We ran HSE06+D3(BJ) on Yb$_{3}$LuO$_{4}$Cl$_{4}$ (Pm) (remark: doubtful: it includes the strain energy of another functional's geometry) and found that its ΔE$_{mix}$ vs. R$\bar{3}$m YbOCl and R$\bar{3}$m LuOCl is 0.021 meV per atom. We ran HLE17 on SrCdGeSe4 (Ama2) and found that its hole eff. mass (directional harmonic avg.) is 0.906 m0. We ran r²SCAN on CsTbBeSe$_{3}$ (Cmcm) and found that its atomic volume is 30 A^3/atom. We ran LDA on monoclinic HfO$_{2}$ (ε$_{biax}$ = -0.75% in the (001) plane) and found that its calculated minimum direct band gap is 3.945 eV. Measurements on unstrained HfO2 (monoclinic, P21/c) find a smallest direct gap of 5.61 eV (powder, 300 K, diffuse reflectance).